Simulation summary

At the r2SCAN level, Ba8Ni2Ag in No. 12 shows a volume of 49 Å³ per atom. According to PBEsol, Al3GaO4 in No. 5 has a volume of 13 Å³ per atom. According to r2SCAN, stannite Cu2HgGeS4 has a volume of 20 Å³ per atom. As measured, Cu2HgGeS4 (I-42m) has a volume of 19.84 Å³/atom (diffraction). According to r2SCAN, Cu3ZnO4 in No. 2 has a volume of 11 Å³ per atom.